[PBEsol+DMFT] Co2CrTe4 (space group P-42m) (remark: not the ground state): electronic specific heat coefficient = 52.934 mJ/(mol K²)
[PBEsol+DMFT] Co2GaY2 (space group Immm): electronic specific heat coefficient = 13.765 mJ/(mol K²)
[PBEsol+DMFT] C3Nb2Ta4 (space group P3m1): electronic specific heat coefficient = 4.905 mJ/(mol K²)
[PBEsol+DMFT] Co8Fe2Nb (space group C2/m), +5.4% [010]/[100] shear strain: electronic specific heat coefficient = 132.0 mJ/(mol K²)
[PBEsol+DMFT] WCo4Ir4 (space group Cm): electronic specific heat coefficient = 34.803 mJ/(mol K²)
[PBEsol+DMFT] Ni2Ga2Si (space group P-3m1): electronic specific heat coefficient = 3.040 mJ/(mol K²)
[PBEsol+DMFT] GaMoO4 (space group Cmmm): electronic specific heat coefficient = 6.714 mJ/(mol K²)
[PBEsol+DMFT] Al4Co5 (space group I4/mmm): electronic specific heat coefficient = 53.514 mJ/(mol K²)
[PBEsol+DMFT] GeS4Si3V4 (space group I-42m): electronic specific heat coefficient = 28.79 mJ/(mol K²)
[PBEsol+DMFT] Nb7Ti (space group I4/mmm): electronic specific heat coefficient = 35.832 mJ/(mol K²) [measured: Nb0.875Ti0.125 (alloy, Im-3m): Sommerfeld coefficient = 8.9 mJ/(mol K²)]
[PBEsol+DMFT] CaF2-type CoSi2: electronic specific heat coefficient = 2.604 mJ/(mol K²) [measured: Sommerfeld coefficient = 3.69 mJ/(mol K²) (low-temperature specific heat)]
[PBEsol+DMFT] CrPt (space group P4/mmm): electronic specific heat coefficient = 21.64 mJ/(mol K²)
[PBEsol+DMFT] Pd4RhZn5 (space group P4/mmm), +1% uniaxial deformation along [001]: electronic specific heat coefficient = 6.67 mJ/(mol K²)
[PBEsol+DMFT] 2H-VSe2 (space group P63/mmc), sheet, 1 layer: electronic specific heat coefficient = 17.412 mJ/(mol K²)
[PBEsol+DMFT] Mn3ReAl2 (space group Amm2): electronic specific heat coefficient = 16.740 mJ/(mol K²)
[PBEsol+DMFT] NbSe8W3 (space group P-6m2): electronic specific heat coefficient = 8.17 mJ/(mol K²)
[PBEsol+DMFT] Ge2Hf2Pd (space group P4/mbm): electronic specific heat coefficient = 5.435 mJ/(mol K²)
[PBEsol+DMFT] (11-20) Al3CuNi3 surface (space group R3m), 5.3 Å thick film: electronic specific heat coefficient = 35.133 mJ/(mol K²)
[PBEsol+DMFT] hexagonal InNi3: electronic specific heat coefficient = 24.480 mJ/(mol K²) [measured: Sommerfeld coefficient = 51.6 mJ/(mol K²) (with the phonons' share taken from Ni₃Sn, at a low temperature, from the heat capacity, on a sintered polycrystal)]
[PBEsol+DMFT] CoPdZn6 (space group P4/mmm), P = 15 GPa: electronic specific heat coefficient = 10.624 mJ/(mol K²)
[PBEsol+DMFT] CNTaTi3 (space group Imm2): electronic specific heat coefficient = 7.272 mJ/(mol K²)
[PBEsol+DMFT] Ru2B3 (space group P63/mmc): electronic specific heat coefficient = 2.525 mJ/(mol K²)
[PBEsol+DMFT] Co4CuGa5 (space group P4/mmm): electronic specific heat coefficient = 22.90 mJ/(mol K²)
[PBEsol+DMFT] Mo2TaTi2W (space group P4/mmm): electronic specific heat coefficient = 23.484 mJ/(mol K²)
[PBEsol+DMFT] CrHf2Pd (space group Fm-3m): electronic specific heat coefficient = 11.988 mJ/(mol K²)
[PBEsol+DMFT] In2Ni6Sc3Zn (space group Immm): electronic specific heat coefficient = 22.08 mJ/(mol K²)
[PBEsol+DMFT] Hf3FeCo2 (space group P-3m1), +4.5% shear strain between [11-20] and [1-100]: electronic specific heat coefficient = 23.832 mJ/(mol K²)
[PBEsol+DMFT] O4RuSi (space group Cmmm): electronic specific heat coefficient = 27.858 mJ/(mol K²)
[PBEsol+DMFT] BiNb2S6 (space group C2/m), -1.5% equibiaxial strain in (001): electronic specific heat coefficient = 3.402 mJ/(mol K²)
[PBEsol+DMFT] (100) MnSi2VY surface (space group I-4m2), 7.6 Å thick film: electronic specific heat coefficient = 37.225 mJ/(mol K²)
[PBEsol+DMFT] (100) AsCaNi2Si surface (space group I4mm), 4.0 Å thick film: electronic specific heat coefficient = 8.885 mJ/(mol K²)
[PBEsol+DMFT] cubic perovskite NbO3Sr (space group Pm-3m): electronic specific heat coefficient = 4.150 mJ/(mol K²)